LDA run on TiNiCuAl (#216), at a pressure of 12 GPa finished: volume per atom = 11.7 Å³/atom
r2SCAN run on antiperovskite La₃SnN finished: volume per atom = 26.7 Å³/atom
r2SCAN run on Sr₂ZnSi₃ (#69) finished: volume per atom = 23.1 Å³/atom
r2SCAN run on Ni₃Pd₂Cu (#123) finished: volume per atom = 12.2 Å³/atom
r2SCAN run on Nb3AlN (Cmcm) finished: volume per atom = 14.7 Å³/atom
r2SCAN run on Pb2SnS3 (Immm) finished: volume per atom = 26.0 Å³/atom
PBEsol run on La₂Rh₂Pd (#127) finished: volume per atom = 20.9 Å³/atom
optPBE-vdW run on ZrPtCuIn (#131) finished: volume per atom = 17.9 Å³/atom
rVV10 run on InGaTe₅ (#36) finished: volume per atom = 34.9 Å³/atom
r²SCAN+rVV10 run on Ta₂MoSe₂Te₄ (#156) finished: volume per atom = 25.9 Å³/atom
r²SCAN+rVV10 run on Cu₂Zn₃S₄ (#194) finished: volume per atom = 17.8 Å³/atom
vdW-DF3-opt1 run on stannite-type Cu₂HgSnS₄ finished: volume per atom = 21.2 Å³/atom
AM05 run on B₂NP (#122), at a pressure of 1.5 GPa finished: volume per atom = 8.5 Å³/atom
vdW-DF3-opt2 run on Ti₅S₂Se₆Te₂ (#156), (0001) biaxial strain, ε = +1% finished: volume per atom = 22.3 Å³/atom
LDA run on InAl₂NP₂ (#44) finished: volume per atom = 17.8 Å³/atom
r²SCAN+U run on BaTi2O4 (Amm2) finished: volume per atom = 12.6 Å³/atom
PET-OMat-S (machine-learned potential) run on MgCdO2 (R3m) finished: volume per atom = 14.5 Å³/atom
PBEsol run on CsRb5Au2Br4 (C2/m), -1.5% biaxial strain in the (001) plane finished: volume per atom = 40.8 Å³/atom
r²SCAN+rVV10 run on Cd₂GeSe₄ (#121) finished: volume per atom = 27.9 Å³/atom
r2SCAN run on La₂Cu₂CSi₂ (#12) finished: volume per atom = 18.1 Å³/atom
r2SCAN run on Ca₂RuRhSi₂ (#115) finished: volume per atom = 19.8 Å³/atom
r2SCAN run on CuAu₁₄Ga (#38) finished: volume per atom = 17.1 Å³/atom
PET-OMAD-S (machine-learned potential) run on WSe₃ (#204) finished: volume per atom = 21.9 Å³/atom
optB88-vdW run on C15 TaV₂ (#227) finished: volume per atom = 15.1 Å³/atom; vs experiment: volume = 15.29 Å³/atom (diffraction)